Task: estimate the r2SCAN result for WRhPt2 in Pmmn.
Answer: E_above_hull 0.0 meV atom⁻¹, E_coh 6.49 eV per atom, DOS at EF 0.66 per eV per atom, γ_band 6.24 mJ/(mol K²), density ρ 18.97 g cm⁻³ and formation energy with SOC -0.288 eV per atom

Task: estimate the r²SCAN, quasi-harmonic to first order, at constant pressure, with the electrons' part, if any result for LaSbSiO6 in P-31c.
Answer: CP (r²SCAN, T = 300 K) 159.3 J/(mol K)

Task: estimate the r2SCAN result for In3AlO6 in R-3.
Answer: CV at 50 K 23 J/(mol K), CV at 100 K 69 J/(mol K), CV at 200 K 147 J/(mol K), CV at 298 K 190 J/(mol K), CV at 600 K 231 J/(mol K) and CV at 1000 K 243 J/(mol K)

Task: estimate the r2SCAN result for CsEu2F8 in Cmmm.
Answer: E_above_hull 7 meV atom⁻¹, E_coh 4.57 eV per atom, DOS at EF 0.54 per eV per atom, γ_band 14.1 mJ/(mol K²) and density ρ 5.46 g cm⁻³

Experimentally, CoO (Fm-3m) has a heat capacity of 55.2 J/(mol K) (298.15 K, evaluated compilation). Experimentally, CoO (cubic, Fm-3m) has a standard entropy of 12.66 cal/(mol K) (298 K).
Q: What does harmonic phonons (r²SCAN, with PBEsol+U's Born charges) give for zinc-blende CoO in F-43m?
A: The r2SCAN vibrational entropy at 298 K is 45.2 J/(mol K), the CV(298 K) from r2SCAN harmonic phonons is 39.8 J/(mol K), the r2SCAN most negative phonon frequency (0 if no imaginary modes) is 0 cm⁻¹, the first moment of the normalized r2SCAN phonon density of states is 316 cm⁻¹, the ZPVE (r²SCAN) is 58.8 meV atom⁻¹ and the phonon cutoff frequency from r2SCAN is 567 cm⁻¹.

Task: estimate the harmonic phonons (r²SCAN, with PBEsol+U's Born charges) result for ThVO4 in I41/amd.
Answer: high-to-low edge ratio of the lowest-lying vibrational band gap at the r2SCAN level (1 if no gap opens) 1.03, ZPVE (r²SCAN) 63.2 meV atom⁻¹, r2SCAN vibrational entropy at 298 K 132.6 J/(mol K) and CV(298 K) from r2SCAN harmonic phonons 116.4 J/(mol K)

Task: estimate the r2SCAN result for the Au3In-based alloy with site fractions of 7/18 Ag on the Au sublattice and 2/6 Bi on the In sublattice.
Answer: excess volume relative to the pure elements -6.58 %, enthalpy of formation -0.0857 eV/atom and energy relative to competing phases 0.0089 eV/atom

Task: estimate the r2SCAN result for La5Pt5Au2 in C2/m.
Answer: E_above_hull 46 meV atom⁻¹, E_coh 5.69 eV per atom, DOS at EF 0.56 per eV per atom, γ_band 16.0 mJ/(mol K²), density ρ 11.59 g cm⁻³ and formation energy with SOC -1.080 eV per atom

Q: What does PBEsol+DMFT give for TiCo6Pt5 in Cmmm?
A: The electronic specific-heat coefficient γ is 169.9 mJ/(mol K²).

Task: estimate the r2SCAN result for YPdGa6 in P4/mmm.
Answer: E_above_hull 18 meV atom⁻¹, E_coh 3.62 eV per atom, DOS at EF 0.27 per eV per atom, γ_band 5.04 mJ/(mol K²) and density ρ 6.96 g cm⁻³

Q: What does a learned potential, quasi-harmonic to first order, at constant pressure, on a structure that the potential relaxed and DFT didn't give for Ta3Ir2Si3 in Cmcm?
A: The heat capacity at constant pressure at 300 K by a learned potential is 179.2 J/(mol K).

Task: estimate the r2SCAN result for Zr2Te in Pnma.
Answer: vibrational entropy at 50 K 10.2 J/(mol K), vibrational entropy at 100 K 36.6 J/(mol K), vibrational entropy at 200 K 78.9 J/(mol K), vibrational entropy at 298 K 106.8 J/(mol K), vibrational entropy at 600 K 157.8 J/(mol K) and vibrational entropy at 1000 K 195.9 J/(mol K)

Q: What does r2SCAN give for ZrP5 in P21/m?
A: The E_coh is 4.24 eV per atom, the DOS at EF is 0.24 per eV per atom, the γ_band is 3.42 mJ/(mol K²) and the density ρ is 3.76 g cm⁻³.

Task: estimate the PBEsol+DMFT result for the (10-10) surface of YNb2B6 in P6/mmm (9.4 Å film).
Answer: electronic specific-heat coefficient γ 9.396 mJ/(mol K²)

Task: estimate the r2SCAN result for Ti2FeIr9 in P4/mmm.
Answer: E_above_hull 11 meV atom⁻¹, E_coh 7.06 eV per atom, DOS at EF 0.72 per eV per atom, γ_band 20.4 mJ/(mol K²), density ρ 18.44 g cm⁻³ and formation energy with SOC -0.547 eV per atom

Task: estimate the r2SCAN result for BaYAg2 in P4/mmm.
Answer: E_above_hull 49 meV atom⁻¹, E_coh 3.22 eV per atom, DOS at EF 0.91 per eV per atom, γ_band 8.60 mJ/(mol K²) and density ρ 6.48 g cm⁻³

Task: estimate the PBEsol+DMFT result for BaFeRhP2 in I-4m2 (+1% uniaxial strain along [001], other dimensions held).
Answer: electronic specific-heat coefficient γ 5.565 mJ/(mol K²)

Q: What does r2SCAN give for Mg3Rh4B2 in P2/m?
A: The E_above_hull is 23 meV atom⁻¹, the E_coh is 4.93 eV per atom, the DOS at EF is 0.30 per eV per atom, the γ_band is 6.48 mJ/(mol K²) and the density ρ is 7.19 g cm⁻³.

Q: What does r²SCAN+rVV10 give for non-crystalline Hf0.72Sr0.28O1.72 (remark: a learned potential made the glass)?
A: The vibrational entropy at 300 K is 2.69 k_B per atom and the zero-point energy per atom is 62.3 meV atom⁻¹.

Task: estimate the PBEsol+DMFT result for NbRuCo4 in F-43m.
Answer: electronic specific-heat coefficient γ 74.04 mJ/(mol K²)

Task: estimate the PBEsol+DMFT result for Cd4Co in Ibam.
Answer: electronic specific-heat coefficient γ 24.240 mJ/(mol K²)

As measured, Ru (A3, P63/mmc) has a Sommerfeld coefficient of 2.8 mJ/(mol K²). As measured, Ru (P63/mmc) has a cohesive energy of 160 kcal/mol, or 6.94 eV per atom (298 K). As measured, Ru (hcp, P63/mmc) has a density of 12.37 g/cm³.
Q: What does r2SCAN give for Ru in Fmm2?
A: The E_above_hull is 116 meV atom⁻¹, the E_coh is 6.18 eV per atom, the DOS at EF is 0.73 per eV per atom, the γ_band is 1.72 mJ/(mol K²) and the density ρ is 12.3 g cm⁻³.

Q: What does r²SCAN+rVV10 give for K4CdP2 in R-3m?
A: The CV at 50 K is 81.9 J/(mol K), the CV at 100 K is 132.3 J/(mol K), the CV at 200 K is 160.3 J/(mol K), the CV at 298 K is 167.3 J/(mol K), the CV at 600 K is 172.9 J/(mol K) and the CV at 1000 K is 173.6 J/(mol K).

Task: estimate the PBEsol+DMFT result for Hf3Ru2Pt in P4/mmm.
Answer: electronic specific-heat coefficient γ 8.952 mJ/(mol K²)

Q: What does r2SCAN give for Zr2Rh4Zn3 in C2/m?
A: The E_above_hull is 77 meV atom⁻¹, the E_coh is 4.87 eV per atom, the DOS at EF is 0.42 per eV per atom, the γ_band is 8.91 mJ/(mol K²) and the density ρ is 9.52 g cm⁻³.

Q: What does r2SCAN give for ordered Na2Ba0.25Sr0.75 in P3m1?
A: The E_above_hull is 1 meV atom⁻¹, the E_coh is 1.34 eV per atom, the DOS at EF is 0.72 per eV per atom, the γ_band is 5.10 mJ/(mol K²) and the density ρ is 1.82 g cm⁻³.

Task: estimate the PBEsol+DMFT result for Ni3Sb in I4/mmm.
Answer: electronic specific-heat coefficient γ 10.864 mJ/(mol K²)

Task: estimate the PET-OMAD-S (machine-learned potential) result for Sc3SnO in Pm-3m.
Answer: lowest zone-center optical phonon frequency (negative if imaginary) 156.6 cm⁻¹, directionally averaged linear coefficient of thermal expansion (CTE) at 300 K 11.93 ×10⁻⁶ K⁻¹, thermodynamic Grüneisen parameter γth at 300 K 1.649, CP(T = 300 K) 113.55 J/(mol K) and standard entropy at 298.15 K 138.75 J/(mol K)

Q: What does PBEsol+DMFT give for Hf2Ti2Al3 in Cmmm?
A: The electronic specific-heat coefficient γ is 9.688 mJ/(mol K²).

Q: What does r2SCAN give for a-Ti35W57Zn8 (remark: a learned potential made the glass; some cells are partly ordered)?
A: The vibrational entropy at 300 K is 4.20 k_B per atom and the zero-point energy per atom is 30.1 meV atom⁻¹.

Q: What does r²SCAN, harmonic give for Ti3CrAl2 in P-3m1?
A: The ω_upper/ω_lower of the lowest phonon gap (r2SCAN, 1 for no gap) is 1.06, the ZPVE (r²SCAN) is 45.4 meV atom⁻¹ and the r2SCAN vibrational entropy at 298 K is 145.2 J/(mol K).

Task: estimate the r2SCAN result for LaAgAl3 in Cmcm.
Answer: E_above_hull 0.0 meV atom⁻¹, E_coh 3.98 eV per atom, DOS at EF 0.34 per eV per atom, γ_band 3.95 mJ/(mol K²) and density ρ 5.18 g cm⁻³